1. Pd₈Au₂Te (C2/m, monoclinic): r2SCAN+SOC D(E) averaged from about 0.4 eV below to about 0.4 eV above EF 0.789 states/eV per atom
2. Ti₃Mo₂Ge₃C₈ (P3m1, trigonal), at the lattice parameters of Ti₃Mo₂Si₃C₈: BEEF-vdW D(E) averaged from about 0.4 eV below to about 0.4 eV above EF 0.319 states/eV per atom
3. Ba₄AgZn (P4/mmm, tetragonal), point defect Pd_Ag, 25% Pd doping: r2SCAN+SOC D(E) averaged from about 0.4 eV below to about 0.4 eV above EF 0.968 states/eV per atom
4. Ir₂Al₃ (P3̄m1, trigonal), neutral point defect Al_Ir, periodic cell with 45 atoms: optB88-vdW D(E) averaged from about 0.4 eV below to about 0.4 eV above EF 0.455 states/eV per atom
5. TiIrSi (P6̄m2, hexagonal): r2SCAN D(E) averaged from about 0.4 eV below to about 0.4 eV above EF 0.645 states/eV per atom, Hill-averaged shear modulus GH 87.15 GPa, VRH-averaged elastic modulus E 231.2 GPa, c11 404.3 GPa, c12 256.5 GPa, c13 96.04 GPa
6. FeCoMn₄ (P2₁/m, monoclinic): PBEsol (remark: doubtful) D(E) averaged from about 0.4 eV below to about 0.4 eV above EF 1.227 states/eV per atom, spin polarization near EF 9.37 %, highest spin magnetic moment among all atomic sites 1.496 μB
7. Ag₂BiAsSe₄ (Imma, orthorhombic), under 3 GPa: LDA D(E) averaged from about 0.4 eV below to about 0.4 eV above EF 0.163 states/eV per atom
8. NbNi₂ (C2/m, monoclinic): N12 D(E) averaged from about 0.4 eV below to about 0.4 eV above EF 0.724 states/eV per atom
9. Au₂Al₃Zn (Pn3̄m, cubic): HSE12s (remark: doubtful) D(E) averaged from about 0.4 eV below to about 0.4 eV above EF 0.319 states/eV per atom
10. Ga4In2N2Sb3As (P1): PBEsol D(E) averaged from about 0.4 eV below to about 0.4 eV above EF 0.085 states/eV per atom, Hill-averaged shear modulus GH 34.90 GPa, VRH-averaged elastic modulus E 89.95 GPa, highest Γ-point phonon frequency of the simulation cell 590.8 cm^-1, mixing enthalpy with respect to Imm2 Ga₂InNSb₂ and Imm2 Ga₂InNAs₂ 11.97 meV/atom, ν (Hill average) 0.289
11. Ti₃Ni₁₃ (P6̄m2, hexagonal), point defect Fe_Ni (next to 8 Ni and 4 Ti), site fraction 1/39: PBEsol D(E) averaged from about 0.4 eV below to about 0.4 eV above EF 1.064 states/eV per atom, spin polarization near EF -27.27 %, net spin magnetic moment per cell 8.891 μB, highest spin magnetic moment among all atomic sites 1.913 μB
12. NiAs-type TiSe (P63/mmc), Mg substituting for Ti, 1 in 18: PBEsol D(E) averaged from about 0.4 eV below to about 0.4 eV above EF 0.659 states/eV per atom
13. AlB2-type zirconium diboride (P6/mmm, hexagonal), point defect Cu_Zr, 12.5% Cu doping: HSE06 D(E) averaged from about 0.4 eV below to about 0.4 eV above EF 0.129 states/eV per atom
14. Mg2Ga (Pnma): mBEEF D(E) averaged from about 0.4 eV below to about 0.4 eV above EF 0.313 states/eV per atom
15. In₄N₃As (Cm, monoclinic), point defect Ge_In (next to 4 N), site fraction 1/16: SG4 D(E) averaged from about 0.4 eV below to about 0.4 eV above EF 0.115 states/eV per atom
16. Heusler TaCo₂Al: LDA D(E) averaged from about 0.4 eV below to about 0.4 eV above EF 0.756 states/eV per atom, spin polarization near EF -6.31 %, highest spin magnetic moment among all atomic sites 0.734 μB [expt.: ordered moment 0.75 μB (for Co)]
17. PbSi7C3Ge5 (R3m), at 4 GPa: HSE12 D(E) averaged from about 0.4 eV below to about 0.4 eV above EF 0.037 states/eV per atom
18. Ba₂RuFeO₆ (Fm3̄m, cubic), point defect Ir_Fe, site fraction 1/4: WC (remark: not the ground state; doubtful: the cells may be in different spin or electronic states, so their differences needn't come from the stated change) D(E) averaged from about 0.4 eV below to about 0.4 eV above EF 0.401 states/eV per atom, spin polarization near EF 17.87 %, net spin magnetic moment per cell 20.32 μB
19. NbNi4Al5 (P4/mmm), neutral Ni vacancy (site 1 of 2), 40-atom cell: r2SCAN D(E) averaged from about 0.4 eV below to about 0.4 eV above EF 0.401 states/eV per atom
20. ZrTa₅Mo₆ (C2/m, monoclinic): HSEsol D(E) averaged from about 0.4 eV below to about 0.4 eV above EF 0.798 states/eV per atom
21. Zr₅In₃ (P6₃/mcm, hexagonal), neutral point defect Oᵢ, periodic cell with 32 atoms: MS0 D(E) averaged from about 0.4 eV below to about 0.4 eV above EF 0.926 states/eV per atom
22. Ir₆Cu₃AlIn₂ (C2/m, monoclinic), at the lattice parameters of Ag₆Cu₃AlIn₂: HSE06 D(E) averaged from about 0.4 eV below to about 0.4 eV above EF 0.793 states/eV per atom
23. Cr₂CN (Ama2, orthorhombic): r2SCAN D(E) averaged from about 0.4 eV below to about 0.4 eV above EF 0.516 states/eV per atom, relative energy E_rel (reference: P6̄m2 ordering) 7.247 meV/atom
24. Mg₂Ir₅B₂As (P4/mbm, tetragonal): OFR2 D(E) averaged from about 0.4 eV below to about 0.4 eV above EF 0.258 states/eV per atom
25. Ir₂AuZn₄ (Cmmm, orthorhombic), point defect Al_Zn (11-fold site), site fraction 1/16: PBEsol D(E) averaged from about 0.4 eV below to about 0.4 eV above EF 0.279 states/eV per atom
26. Ti₃Ru₃IrPt₂Sn₃ (Imm2, orthorhombic): rev-vdW-DF2 (remark: doubtful: the average over energy may be far from the value at the Fermi level itself, and can even change the other way) D(E) averaged from about 0.4 eV below to about 0.4 eV above EF 0.388 states/eV per atom
27. Sr₂AgCu₃P₄ (P4̄m2, tetragonal), neutral point defect Cu_P (site 1 of 3), periodic cell with 30 atoms: HSE12s D(E) averaged from about 0.4 eV below to about 0.4 eV above EF 0.255 states/eV per atom
28. Nb₈CN₃ (P3̄m1, trigonal): BEEF-vdW D(E) averaged from about 0.4 eV below to about 0.4 eV above EF 0.440 states/eV per atom
29. Li8Pb3 (C2/m): r2SCAN+SOC D(E) averaged from about 0.4 eV below to about 0.4 eV above EF 0.205 states/eV per atom
30. Sc₇Ni₂Te₂ (Imm2, orthorhombic): r2SCAN D(E) averaged from about 0.4 eV below to about 0.4 eV above EF 0.828 states/eV per atom
31. TcPdO4 (P21/c): LAK D(E) averaged from about 0.4 eV below to about 0.4 eV above EF 0.473 states/eV per atom
32. Pt₂S₂SeTe (P2₁/m, monoclinic), under 2 GPa: r2SCAN+D3(BJ) D(E) averaged from about 0.4 eV below to about 0.4 eV above EF 0.242 states/eV per atom